First-principles data

crystal & symmetry & system & functional & remark & result & observed \\
\hline
rhombohedral MnPTe$_3$ & R$\bar{3}$ & - & r2SCAN & - & r2SCAN saturation magnetization μ_0M_s 0.00 T & - \\
monoclinic Sn$_2$P$_2$S$_6$ & Cc & - & HSE06 & - & theoretical energy band gap 2.88 eV & - \\
cubic MgO & Fm$\bar{3}$m & biaxial ε$_∥$ = +1.2%, (001) plane & PBEsol & without LO-TO splitting & highest optical phonon frequency at Γ 413 1/cm & unstrained MgO (rocksalt, Fm-3m): highest zone-centre phonon = 396 cm⁻¹ (single crystal, 300 K, infrared spectroscopic ellipsometry) \\
rock-salt CaS & Fm$\bar{3}$m & - & HSE06 & - & theoretical minimum direct band gap 4.32 eV; density 2.59 g cm⁻³ & smallest direct gap = 5.3 eV, density = 2.59 g/cm³ (cubic, 298 K) \\